Computed values

We ran DFT (PBEsol) on 3C-SiC (-1% uniaxial deformation along [001]) and found that its crystal density is 3.237 g/cm3, its average distance from each atom to its closest neighbor is 1.883 Å, its shortest Si nearest-neighbour distance is 1.883 Å, its longest center-to-vertex distance in the Si coordination polyhedron is 1.883 Å and its average Poisson strain is 0.268 %. Measurements on unstrained SiC (β, F-43m) find a density of 3.2 g/cm³ (powder).
When potassium sodium aluminum phosphide (K₂NaAlP₂) [Ibam] is calculated with DD-r2SCANH, the computed E_g is 2.99 eV.
When barium yttrium tantalum oxide (Ba₂YTaO₆) [I4/m] is calculated with HSE06 with spin-orbit coupling, the offset of the lowest direct bandgap above the fundamental bandgap (HSE06 hybrid functional with spin–orbit interaction) is 0.00 eV and the E_g(HSE06) − E_g(HSE06+SOC) is 0.06 eV.
When gadolinium ytterbium thorium silicide (GdYbTh₂Si₈) [P6/mmm] is calculated with DFT (r2SCAN), the modulus of rigidity (G) is 39 GPa and the E-modulus is 103 GPa.
We ran DFT (r2SCAN) on potassium silver oxide (K₃Ag₂O₄) [C2/m] and found that its mean atomic volume is 19.7 Å3/atom.
We ran DFT (r2SCAN) on N4 Te2 U3 Zr1 [P4/mmm] (remark: the crystal is unstable) and found that its negative of the reaction energy with ice is 1.34 eV per molecule.
When lutetium indium gallium oxide (LuInGa₂O₆) [Cm] is calculated with DFT (PBE) (remark: doubtful), the m_h* (harmonic average over directions) is 2.349 m_0.
When rock-salt NaCl [Fm-3m] is calculated with DFT (r2SCAN), the mean atomic volume is 21.7 Å3/atom. In experiments on it, the volume is 22.42 Å³/atom (295 K, diffraction).
When lanthanum lithium germanide (LaLiGe) [P6₃mc] is calculated with PET-OMAD-S (machine-learned potential), the lowest ω_opt(Γ) (< 0 if imaginary) is 73.38 1/cm.
When silver chromium selenide (AgCrSe₂) [R3m] is calculated with DFT (PBE), the crystal density is 6.16 g/cm3, the energy above the convex hull of competing phases is 22 meV atom⁻¹ and the cohesive energy E_c is 3.33 eV/atom.
We ran DFT (r2SCAN) on calcium indium telluride (CaIn₂Te₄) [I4̄] and found that its crystal density is 4.66 g/cm3 and its cohesive energy E_c is 3.08 eV/atom.
When I2 Se2 V1 [C2/m] is calculated with r2SCAN+rVV10, the crystal density is 5.23 g/cm3, the energy above the convex hull of competing phases is 43 meV atom⁻¹ and the cohesive energy E_c is 3.15 eV/atom.
When potassium magnesium chromium fluoride (K₃Mg₂Cr₂F₁₂) [C2/c] is calculated with r2SCAN+U (remark: the magnetic order is undecided), the maximum local moment m_max is 2.85 μ_B, the μ_0M is 0.32 T, the magnitude of the spin polarisation of the Fermi-level density of states is 100 % and the E(lowest non-FM order) − E(FM) is 2 meV per magnetic atom.
We ran DFT (PBEsol) on AgCuAl [P3m1] and found that its elastic stiffness constant C13 is 79.42 GPa, its elastic stiffness constant C33 is 218.6 GPa, its elastic stiffness constant C44 is 36.51 GPa, its directionally averaged bare plasma frequency is 7.625 eV, its free-carrier plasma energy in the ab plane is 7.364 eV and its ω_p ∥ c is 8.121 eV.
When Cd1 Cs2 O6 Se2 [R3̄m] is calculated with an independent-particle absorption spectrum (r2SCAN, shifted to HSE06's gap), the double refraction for 589 nm light is 0.126, the RI at 589 nm is 1.83 and the computed blueshift of the optical absorption onset from the electronic band gap is 0.44 eV.
We ran PW91 on rock-salt ZrC [Fm3̄m] (at p = 16 GPa) and found that its average DOS within approximately ±0.2 eV of the Fermi level is 0.145 states/eV per atom.
We ran GLLB-SC on Suzuki phase Li₆MgF₈ (biaxially strained by +2% in the (110) plane) (remark: doubtful) and found that its m_h* (harmonic average over directions) is 1.181 m_0.
When Rh2O3 [R-3c] is calculated with DFT (r2SCAN), the E_form is -0.89 eV/atom. As measured, Rh2O3 (phase not stated) has a formation enthalpy of -91.5 kcal/mol (298 K).
When Br3 O1 W1 [Immm] is calculated with r2SCAN, of the electrons alone, at long wavelengths, the refraction index is 2.402 and the optical anisotropy Δn is 0.649.
When niobium vanadium nitride (Nb₃VN₄) [P6̄m2] is calculated with DFT (PBEsol), the computed E_g is 0.00 eV.
We ran rev-vdW-DF2 on Br3 Cl1 S1 [Pc] and found that its crystal density is 3.36 g/cm3.
When wurtzite ZnTe [P6₃mc] (+1.6% uniaxial deformation along [0001]) is calculated with WC, the computed smallest direct gap is 1.167 eV. When ZnTe (P63mc) is measured, the band gap is 2.3 eV (nanostructure, micro-photoluminescence of single nanowires at room temperature).
When Br1 Pa1 Se2 [P2₁/m] is calculated with optB86b-vdW, the crystal density is 7.08 g/cm3 and the energy above the convex hull of competing phases is -14 meV atom⁻¹.
When ordered Ga₀.₅Al₀.₅P [R3m] is calculated with PET-OMat-S+D3(BJ) (machine-learned potential), the mean atomic volume is 20.2 Å3/atom.